hexagonal Ni3 O8 Zn2 in P63mc, no. 186 by r2SCAN+U → S_vib(50 K) 8 J/(mol K), S_vib(100 K) 38 J/(mol K), S_vib(200 K) 117 J/(mol K), S_vib(298 K) 196 J/(mol K), S_vib(600 K) 382 J/(mol K), S_vib(1000 K) 538 J/(mol K)
rhombohedral C1 N1 Ta1 Ti1 in R3m, no. 160 by PBEsol+DMFT → electronic specific heat coefficient Cel/T 3.440 mJ/(mol K²)
LuAG (LuAG) (Lu3Al5O12) by r²SCAN → equilibrium volume at 300 K 10.64 Å³ per atom, ρ(300 K) 6.65 g/cc, bulk modulus K0 in the static approximation 194 GPa, volumetric elastic modulus at 0 K 189 GPa, volumetric elastic modulus at 300 K 187 GPa, Cp at 300 K 352 J/(mol K); vs lab value: density 6.7 g/cm³ (garnet, synthetic, specific gravity), bulk modulus 189 GPa (single crystal, from single-crystal elastic constants), heat capacity 350 J/(mol K) (garnet)
TaPd6Cu in P4/mmm by r²SCAN → E above hull 5 meV/atom, E_coh per atom 4.89 eV atom⁻¹, electronic DOS g(EF) 0.67 per eV per atom, bare electronic specific heat coefficient γ 12.64 mJ/(mol K²), calculated density 12.45 g/cc, heat of formation with spin-orbit effects included -0.331 eV atom⁻¹
amorphous Ti57Ta23Pb12Si8 oxide by r2SCAN+rVV10 (remark: a learned potential made the glass) → vibrational entropy at 300 K 2.32 k_B per atom, zero-point energy 73.3 meV/atom
tetragonal Al1 Fe1 Tl1 in I4mm, no. 107, in the FeGeAl lattice by PBEsol+DMFT → electronic specific heat coefficient Cel/T 5.334 mJ/(mol K²)
orthorhombic Co1 In1 Sc4 in Immm, no. 71 by r²SCAN → E above hull 18 meV/atom, E_coh per atom 4.21 eV atom⁻¹, electronic DOS g(EF) 0.36 per eV per atom, bare electronic specific heat coefficient γ 5.10 mJ/(mol K²), calculated density 4.60 g/cc
Au8Al3 with Bi on 4 of 12 Al sites by r²SCAN (remark: it fails the test of stability) → excess volume relative to the pure elements -2.80 %, formation energy relative to the pure elements -0.1343 eV/atom, energy above competing phases 0.0588 eV/atom